Simulation summary

SrNiSi2 (space group Cmcm)
functional: r²SCAN
atomic volume: 18 Å^3/atom

CaPbCl4 (space group R-3m), 2/2 superlattice
functional: SevenNet-l3i5 (machine-learned potential)
atomic volume: 28 Å^3/atom

K2Ba (space group P63/mmc)
functional: r²SCAN
atomic volume: 72 Å^3/atom

SrBiI (space group P4/nmm)
functional: GGA-PBE
atomic volume: 36 Å^3/atom

LuAsO4 (space group Cmcm)
functional: GGA-PBE
atomic volume: 15 Å^3/atom
experimental value: LuAsO4 (I41/amd): volume = 12.53 Å³/atom (diffraction)

LiBaPo3 (space group Cmcm)
functional: r²SCAN+rVV10
atomic volume: 35 Å^3/atom

Bi2SbTeI (space group R3m)
functional: rev-vdW-DF2
atomic volume: 37 Å^3/atom

Cu3Au-type PtCu3, 12 GPa
functional: GGA-PBEsol
atomic volume: 12 Å^3/atom

Hf2Pd (space group I4/mmm)
functional: GGA-PBEsol
atomic volume: 19 Å^3/atom
experimental value: volume = 19.48 Å³/atom (diffraction)

Ta3GeC (space group Cmcm)
functional: GGA-PBE
atomic volume: 15 Å^3/atom

ordered Ga0.5Al0.5Sb (space group P-4m2), (001) plane strained biaxially by +2.4%
functional: PBE+D3
atomic volume: 31 Å^3/atom

palladinite (PdO)
functional: SCAN
atomic volume: 12 Å^3/atom
experimental value: volume = 12.23 Å³/atom (diffraction)

BaTeCl6 (space group R-3)
functional: r²SCAN+rVV10
atomic volume: 30 Å^3/atom

rocksalt CaTe (space group Fm-3m)
functional: GGA-PBE
atomic volume: 33 Å^3/atom
experimental value: volume = 31.93 Å³/atom (diffraction)

WAg (space group Cmmm)
functional: PET-OMat-S (machine-learned potential)
atomic volume: 17 Å^3/atom

Gd3Mg4Ag8 (space group Fm-3m)
functional: r²SCAN
atomic volume: 21 Å^3/atom

AlN, (10-10) plane strained biaxially by +0.5%
functional: GGA-PBEsol
atomic volume: 11 Å^3/atom
experimental value: unstrained AlN (P63mc): volume = 10.43 Å³/atom (diffraction)

K3U4O13 (space group I4mm)
functional: r²SCAN+U
atomic volume: 15 Å^3/atom

rocksalt LaP (space group Fm-3m), 4 GPa
functional: BLYP
atomic volume: 28 Å^3/atom
experimental value: LaP (Fm-3m) at ambient pressure: volume = 27.34 Å³/atom (diffraction)

HgZnSeTe (space group R3m), (10-10) plane strained biaxially by -3%
functional: GGA-PBEsol
atomic volume: 27 Å^3/atom

CdHg2Zn3O6 (space group Cm), (100) plane strained biaxially by -3%
functional: LDA
atomic volume: 13 Å^3/atom

TiAl2 (space group Fm-3m)
functional: PET-OMAD-S (machine-learned potential)
atomic volume: 19 Å^3/atom
experimental value: TiAl2 (Cmmm): volume = 16.09 Å³/atom (diffraction)

RbTl2Bi (space group Fm-3m), (001) plane strained biaxially by +1.6%
functional: GGA-PBE
atomic volume: 36 Å^3/atom

Au
functional: PET-OMat-S (machine-learned potential)
atomic volume: 18 Å^3/atom
experimental value: volume = 16.88 Å³/atom (293 K, diffraction)

ScInAl2N4 (space group P4mm)
functional: GGA-PBE
atomic volume: 11 Å^3/atom

O3-NaRhO2 (space group R-3m)
functional: GGA-PBEsol
atomic volume: 11 Å^3/atom
experimental value: volume = 10.75 Å³/atom (diffraction)

Ra3SrBi2 (space group Immm)
functional: GGA-PBEsol
atomic volume: 45 Å^3/atom

KBa4Nb3S12 (space group P1)
functional: r²SCAN
atomic volume: 32 Å^3/atom

In2AlN3 (space group I-4m2)
functional: GGA-PBEsol
atomic volume: 14 Å^3/atom

Ni3Sc2S2 (space group R-3m)
functional: GGA-PBE
atomic volume: 15 Å^3/atom

Cs2GeCl6 (space group Fm-3m)
functional: PET-MAD-S 1.6+D3(BJ) (machine-learned potential)
atomic volume: 29 Å^3/atom
experimental value: volume = 29.56 Å³/atom (diffraction)

Y2Mg5Ga2 (space group Amm2)
functional: r²SCAN
atomic volume: 23 Å^3/atom